compound, symmetry, case, theory, remark, result, experimental value
Ir7Er4Ge6, No. 229, -, r2SCAN, -, states at Fermi level with spin-orbit coupling 0.33 per eV per atom, -
a-Si0.68Y0.24Sr0.08O1.8, -, -, r²SCAN+rVV10, a learned potential made the glass; this method failed its lab check; its conductivities tend to be low, Allen-Feldman thermal conductivity (600 K) 0.866 W/(m K), -
Ti3Cr7La7Ba3O30, No. 1, -, r²SCAN+U, -, mean Bader charge (Ba) 1.56 e; mean Bader charge (La) 2.15 e; mean Bader charge (Cr) 1.86 e; mean Bader charge (Ti) 2.35 e; mean Bader charge (O) -1.33 e, -
AlHf3, No. 221, -, r2SCAN, -, elastic constant (C11) 178 GPa; elastic constant (C12) 80.5 GPa; elastic constant (C44) 90.6 GPa, -
Mg4YBa, No. 216, -, r2SCAN, -, bulk modulus 32 GPa, -
Sn2CdBaSe4, No. 12, using the PbCdSn2Se4 cell parameters, PBEsol, -, lowest optical phonon at the zone centre (negative if imaginary) 58.70 cm⁻¹, -
Co23B6, Fm-3m, "Si substituting for Co (next to 3 B), 1 in 23", r²SCAN+rVV10, -, density of states within about 0.4 eV of the Fermi level 0.856 states/eV per atom; spin polarisation near the Fermi level -60.78 %; net spin moment of the cell 32.72 μB; largest spin moment on one atom 2.285 μB, -
Hg2Zn2O2(SeO4)2·H2O, No. 57, -, r2SCAN, -, theoretical band gap 2.18 eV, -
gamma-Ta2Ba4O9, No. 176, -, HSE06, -, volume 17.7 Å³ per atom, volume = 17.83 Å³/atom (diffraction)
Pt3Fe13, No. 38, -, "Meep, on r²SCAN", -, wire-grid extinction ratio at 248 nm 21.4 dB; wire-grid transmittance at 248 nm 46 %, -
magnesium scandium selenide, No. 122, -, r²SCAN shifted to the HSE06 gap, -, theoretical onset above band gap 0.26 eV; onset of direct absorption at 10 per μm 2.81 eV; direct absorption at 589 nm 0.79 per μm; efficiency of an ideal solar cell 0.5 μm thick by direct absorption 17.3 %, -
In8NAs7, No. 146, "[1-100], [0001] shear strain component = +4.5%", optPBE-vdW, -, energy relative to the unstrained cell 3.692 meV/atom; shear stress 1.015 GPa, -